Computed values

crystal & symmetry & case & theory & result & experiment \\
\hline
BeCH4Br2 & Pbcm & - & r2SCAN+D3 & magnetic moment 0.00 μB per atom & - \\
BaMgSiS$_4$ & No. 23 & - & r2SCAN & magnetic moment 0.00 μB per atom & - \\
Li$_2$CdSnTe$_4$ (lithium cadmium tin telluride) & No. 82 & - & r2SCAN with spin-orbit coupling & r2SCAN+SOC band gap 1.18 eV & - \\
CaFeSi (calcium iron silicide) & No. 129 & - & r2SCAN & maximum local magnetic moment 2.56 Bohr magnetons; magnetization 0.00 T; spin polarization ratio at the Fermi energy (absolute value) 0.0 % & - \\
K4FeTe3O12 & R-3m & - & r2SCAN & calculated density 4.86 g/cc; energy relative to competing phases 50 meV/atom; cohesive energy (E$_{coh}$) 3.89 eV per atom & - \\
YGaAlN$_3$ (yttrium gallium aluminum nitride) & No. 8 & - & revPBE & calculated band gap E$_g$ 2.47 eV & - \\
Ca3Rh5As & R-3m & - & r2SCAN+rVV10 & formation energy per atom -0.58 eV per atom & - \\
intermetallic ScNbAl$_4$ & No. 216 & compare: mixture & BEEF-vdW & formation energy calculated with the BEEF-vdW functional -0.420 eV per atom; formation energy uncertainty from the BEEF-vdW ensemble 0.039 eV per atom; spread in the energy relative to the mixture of competing phases 27 meV/atom; ensemble fraction with E < E(competing-phase mixture) 15 % & - \\
KP$_2$ (potassium phosphide) & No. 63 & - & r2SCAN+rVV10 & calculated density 1.90 g/cc; energy relative to competing phases 86 meV/atom; cohesive energy (E$_{coh}$) 3.10 eV per atom; density of states at the Fermi energy 0.17 per eV per atom & - \\
AlB2-type plutonium diboride & - & - & PBE & maximum local magnetic moment 3.96 Bohr magnetons; magnetization 0.00 T; spin polarization ratio at the Fermi energy (absolute value) 0.0 %; FM stabilisation energy against the most favourable competing order -167 meV per magnetic atom & - \\
intermetallic Au$_5$Sn & No. 189 & - & r2SCAN & volume per atom 18.4 A^3/atom & Au5Sn (R32): volume = 17.88 Å³/atom (diffraction) \\
Hf$_3$CdB$_4$ (hafnium cadmium boride) & No. 187 & - & r2SCAN & volume per atom 12.9 A^3/atom & - \\
WMoGe (tungsten molybdenum germanide) & No. 156 & - & PBEsol & ρ × λ parallel to the c axis 19.61 10⁻¹⁶ Ω m² & - \\
BaB3O5(OH) & P21 & - & r2SCAN, of the electrons alone, at long wavelengths & refr. index 1.633; birefringence Δn 0.137 & - \\
half-Heusler titanium cobalt antimonide & - & at 2 GPa & r2SCAN & minimum optical phonon frequency ω$_{min}$ at the Γ point (imaginary modes negative) 241.9 1/cm & - \\
Mo (molybdenum) & - & [111] axis strained uniaxially by +1% & revPBE & density of states within about 0.2 eV of the Fermi energy 0.631 states/eV per atom; avg. Fermi velocity v$_F$ 7.771 10⁵ m/s; Drude plasma energy ħω_p averaged over directions 8.385 eV; Drude ħω_p (ab-plane component) 8.370 eV; free-carrier plasma energy in the c direction 8.414 eV; orientation-averaged ρλ product 6.225 10⁻¹⁶ Ω m² & Mo (Im-3m): product of resistivity and mean free path = 7.7 10⁻¹⁶ Ω m² (film, 295 K, by Fuchs' model, Fuchs-Sondheimer fit of resistivity against thickness); unstrained Mo (Im-3m): plasma energy = 5.78 eV (from infrared Drude fit, optical), plasma energy = 7.46 eV (by Drude fit to optical constants) \\